Computed values

Calculations on trigonal Ba3U2VS9 (barium uranium vanadium sulfide) [P-3m1, no. 164] with r2SCAN+rVV10 (remark: has imaginary modes; without LO-TO splitting) yield a top optical phonon of 413 cm⁻¹. When Ag2WO4 (Fd-3m) is measured, the highest zone-centre phonon is 912 cm⁻¹ (powder, micro-Raman). With revPBE+D3, we obtain for Ag2WO4 [Pnn2] (remark: without LO-TO splitting) a top optical phonon of 858 cm⁻¹. Calculations on monoclinic CsRbK2Cd4As4 [C2/m, no. 12] with DFT (r2SCAN) (remark: without LO-TO splitting) yield a top optical phonon of 201 cm⁻¹. Calculations on Sb2SO6 [C2/c] with DFT-PBEsol (remark: without LO-TO splitting) yield a top optical phonon of 1128 cm⁻¹. Calculations on trigonal Na2CdS2 (sodium cadmium sulfide) [P3m1, no. 156] with PET-OMAD-S (machine-learned potential) (remark: without LO-TO splitting) yield a top optical phonon of 305 cm⁻¹. Calculations on monoclinic Sr2Sn4Te5S [C2/m, no. 12] with DFT-PBEsol (remark: without LO-TO splitting) yield a top optical phonon of 222 cm⁻¹. With DFT (r2SCAN), we obtain for SrSiP2 [I-42d] (remark: without LO-TO splitting) a top optical phonon of 489 cm⁻¹. Calculations on tetragonal Zr-Pt-Al-Bi compound Zr2Pt2AlBi [I-42d, no. 122] with DFT (r2SCAN) (remark: without LO-TO splitting) yield a top optical phonon of 301 cm⁻¹. Calculations on orthorhombic Zn2Ni11O13 (zinc nickel oxide) [Immm, no. 71] with r2SCAN+U (remark: without LO-TO splitting) yield a top optical phonon of 571 cm⁻¹. With PBEsol+U, we obtain for monoclinic SrLa2IrO6 (strontium lanthanum iridium oxide) [P2_1/c, no. 14] (remark: without LO-TO splitting) a top optical phonon of 643 cm⁻¹. Calculations on orthorhombic Pt-Al compound Pt5Al3 [Cmmm, no. 65] with hybrid DFT (HSE06) (remark: without LO-TO splitting) yield a top optical phonon of 373 cm⁻¹. With DFT-PBEsol, we obtain for orthorhombic Ta2O5 (tantalum oxide) [Cmmm, no. 65] (+2.4% shear, axes [100] and [010]) (remark: without LO-TO splitting) a top optical phonon of 855 cm⁻¹. With DFT (r2SCAN), we obtain for MgZn4Se2Te3 [R3m] (remark: without LO-TO splitting) a top optical phonon of 304 cm⁻¹. Calculations on monoclinic SnBr2 (tin bromide) [C2/m, no. 12] (under 8 GPa pressure) with r2SCAN+rVV10 (remark: without LO-TO splitting) yield a top optical phonon of 186 cm⁻¹. Calculations on Ag2HgSnS2Se2 [Fmm2] (-1.2% biaxial strain in the (001) plane) with DFT (r2SCAN) (remark: without LO-TO splitting) yield a top optical phonon of 320 cm⁻¹. With DFT-PBEsol, we obtain for SnSi3 [P-6m2] (remark: without LO-TO splitting) a top optical phonon of 462 cm⁻¹.